{"formula": "MoNO2F5", "sg": "P1", "xc": "r²SCANh", "calculated bandgap [eV]": 4.88}
{"formula": "Au8Pd3", "sg": "C2/m", "xc": "DFT (r2SCAN)", "atomic volume [Å^3/atom]": 16.8}
{"formula": "C21H13ClO", "sg": "P-1", "xc": "r²SCAN+rVV10", "absolute value of the nuclear quadrupole coupling constant of chlorine [MHz]": 67.4, "highest ν_NQR(Cl) [MHz]": 33.8}
{"formula": "AlTa2B", "sg": "P63/mmc", "xc": "DFT (r2SCAN)", "plasma frequency [eV]": 4.16, "vF,rms [×10⁵ m/s]": 6.46, "product of resistivity and mean free path [×10⁻¹⁶ Ω m²]": 19.3, "smallest intraband plasma frequency [eV]": 4.03, "max. plasma freq. [eV]": 4.23, "resistivity–mean free path product along the best axis [×10⁻¹⁶ Ω m²]": 18.6}
{"formula": "SrRh2Ge2", "sg": "I4/mmm", "case": "(001) surface, another cut", "xc": "DFT (r2SCAN)", "E_surf [J/m^2]": 1.02}
{"formula": "VSr2N3", "sg": "Cmcm", "xc": "DFT (r2SCAN)", "E_hull [meV per atom]": 84, "E_coh [eV per atom]": 5.04, "theoretical density [g/cm3]": 4.40}
{"formula": "Pu2O2S", "sg": "P-3m1", "case": "+0.8% uniaxial deformation along [0001]", "xc": "optPBE-vdW", "frequency of the lowest Γ-point optical mode (negative values denote imaginary frequencies) [cm-1]": 76.80}
{"formula": "ordered Cd0.5Hg0.25Zn0.25Te0.5Se0.25S0.25", "sg": "Pmm2", "xc": "Stillinger-Weber (force field)", "S-wave velocity of the polycrystalline material [km/s]": 1.950, "θD from elastic constants [K]": 212.5}
{"formula": "Ga8Ir3Lu3", "sg": "Immm", "xc": "DFT (r2SCAN)", "DOS at EF [per eV per atom]": 0.41}
{"formula": "Ga2Cu2Ca5As4S2", "sg": "R3m", "xc": "r²SCAN+rVV10", "enthalpy of formation [eV per atom]": -1.29}
{"formula": "LaMoP2O8", "sg": "P-3m1", "xc": "r²SCAN+U", "paramagnetic Curie temperature θp [K]": -56}
{"formula": "Tl2Ba2O5", "sg": "Ima2", "case": "-2.4% isotropic strain within the (001) plane", "xc": "DFT (r2SCAN)", "calculated bandgap [eV]": 0.00}
{"formula": "Al2O3", "sg": "C2/c", "xc": "DFT (r2SCAN)", "me* [m_e]": 0.41}
{"formula": "GaBiBaO4", "sg": "P21/m", "xc": "DFT (r2SCAN)", "rms displacement of Ba along the a axis at 298 K [Å]": 0.103, "b-axis RMS displacement of Ba at 298 K [Å]": 0.134, "√⟨u_c²⟩ of Ba at 298 K [Å]": 0.098, "rms displacement of Bi along the a axis at 298 K [Å]": 0.114, "b-axis RMS displacement of Bi at 298 K [Å]": 0.127, "√⟨u_c²⟩ of Bi at 298 K [Å]": 0.101}
{"formula": "GaPtNi6", "sg": "P4/mmm", "xc": "DFT-PBEsol", "maximum local magnetic moment [μB]": 0.62, "volume magnetization μ0M [T]": 0.41, "unsigned degree of spin polarisation at EF [%]": 67, "FM stabilisation energy against the most favourable competing order [meV per magnetic atom]": 5}
{"formula": "Pd(111) (Fm-3m) grown on NdHg(111) (Pm-3m)", "xc": "r²SCAN+rVV10", "work of separation [J/m^2]": 3.59, "minimum atom–atom distance between film and substrate [Å]": 2.72, "Φ(Pd) − Φ(NdHg) [eV]": 2.73}
{"formula": "SrRh2Ga2", "sg": "I4/mmm", "xc": "DFT (r2SCAN)", "real part of the relative permittivity at 633 nm": -7.1, "Im(ε) at 633 nm": 18}
{"formula": "CuPSe4", "sg": "C2/c", "xc": "r²SCAN+rVV10", "E_hull [meV per atom]": 45, "E_coh [eV per atom]": 3.15, "theoretical density [g/cm3]": 4.21}
{"formula": "α-Tm2Si2O7", "xc": "DFT (r2SCAN)", "atomic volume [Å^3/atom]": 11.5, "expt.": "volume 11.70 Å³/atom (diffraction)"}
{"formula": "GaCu2TiLa", "sg": "I-4m2", "xc": "DFT-PBEsol", "density of states N(E) averaged over approximately EF ± 0.2 eV [states/eV per atom]": 0.845, "shear modulus (VRH average) [GPa]": 30.78, "E_VRH [GPa]": 83.46, "elastic stiffness constant C11 [GPa]": 127.2, "elastic stiffness constant C12 [GPa]": 84.60, "elastic stiffness constant C13 [GPa]": 82.23}
{"formula": "TiNiO3", "sg": "P1", "xc": "r²SCAN+U", "bulk modulus B [GPa]": 199}
{"formula": "GdK3Cl6", "sg": "R-3", "xc": "r²SCAN+rVV10", "magnetic moment [μ_B/atom]": 0.70}
{"formula": "AgK3F6", "sg": "P21/c", "xc": "DFT (r2SCAN)", "hole effective mass perpendicular to the ab plane [m_e]": 11, "b-axis hole mass mh,b [m_e]": 14, "hole effective mass along a [m_e]": 16}
{"formula": "Cu5RhSc6", "sg": "Cmmm", "xc": "DFT (r2SCAN)", "real part of the relative permittivity at 633 nm": -3.6, "Im(ε) at 633 nm": 7.3}
{"formula": "Ga2CuAsS2", "sg": "I-4m2", "xc": "hybrid DFT (HSE06)", "atomic volume [Å^3/atom]": 20.3}
{"formula": "Co4ZrSi2", "sg": "P42/mnm", "xc": "DFT (r2SCAN)", "Co–Si nearest-neighbor distance [Å]": 2.30, "Zr–Si nearest-neighbor distance [Å]": 2.77}
{"formula": "Sr2Pd4AuSb3", "sg": "P-4m2", "xc": "DFT (r2SCAN)", "real part of the relative permittivity at 633 nm": -5.6, "Im(ε) at 633 nm": 13}
{"formula": "Ba2YB2O6Cl", "sg": "P21/m", "case": "temperature: 300 K", "xc": "DFT (r2SCAN)", "median mean free path (MFP) of heat-conducting phonons [nm]": 13, "v_median of heat-carrying phonons [km/s]": 2.2, "median τph (heat carriers) [ps]": 5.2}
{"formula": "ZnPb2SeS2", "sg": "C2/c", "xc": "DFT-PBEsol", "remark": "doubtful", "me* [m_e]": 0.26}
{"formula": "MnAgCuSiTe4", "sg": "I-4", "xc": "PET-OMat-S (machine-learned potential)", "elastic stiffness constant C44 [GPa]": 23.19, "VRH Poisson's ratio": 0.333, "aggregate compressional wave velocity VP [km/s]": 3.538, "S-wave velocity of the polycrystalline material [km/s]": 1.769, "θD from elastic constants [K]": 191.7}
{"formula": "SnAg2Pd6", "sg": "C2/m", "xc": "DFT (r2SCAN)", "DOS at EF [per eV per atom]": 0.36}
{"formula": "In6NbCs12As9", "sg": "P-1", "xc": "r²SCAN+rVV10", "atomic volume [Å^3/atom]": 36.4, "expt.": "volume 36.54 Å³/atom (293 K, diffraction)"}